crystal & symmetry & system & lab value & method & remark & computed band gap [eV] \\
\hline
rhombohedral graphitic C3N4 & - & - & - & HSE06 & - & 2.80 \\
Li2 N2 Si1 & Pna2_1, #33 & - & - & HSE06 & - & 5.71 \\
B1 Cd1 Cu1 S3 & C2, #5 & - & - & HSEsol & - & 2.44 \\
K1 O6 Sc1 Ti2 & P4/mmm, #123 & - & - & HSE06 & - & 2.84 \\
Al8 Ba3 Mg1 & P4/mmm, #123 & - & - & r²SCAN & - & 0.00 \\
O1 Zn1 & F-43m, #216 & - & band gap = 3.27 eV (zinc blende) & GW (G0W0 from PBE) & - & 1.80 \\
B1 Li1 O2 & P3_121, #152 & - & B1 Li1 O2 (P21/c): optical gap = 7.56 eV (vacuum-UV transmission cutoff) & HSE06 & - & 10.39 \\
Pt1 Se2 Te2 Ti1 & Pm, #6 & - & - & rev-vdW-DF2 & - & 0.00 \\
L12 ScAl3 & - & - & - & revTPSS & - & 0.00 \\
NaCl-type CsF & - & - & band gap = 9.9 eV & GW (G0W0 from PBE) & - & 8.30 \\
Ba4Bi2O & I4/mmm & - & - & HSE06 & - & 1.05 \\
La5 Na1 O18 Ti5 & R3, #146 & - & - & DD-RSH-CAM with spin-orbit coupling & - & 5.15 \\
LiPrAl2 & Cmcm & - & - & r²SCAN & 4f levels left out & 0.00 \\
La2 Lu1 O6 Y1 & Pm, #6 & - & - & LDA & - & 3.88 \\
hexagonal La2O2S & - & +4.5% biaxial strain in the (0001) plane, other dimensions held & - & PW91 & - & 3.00 \\
F10 Na1 Sb3 & P6_3, #173 & - & band gap = 5.0 eV & r²SCAN & - & 5.50 \\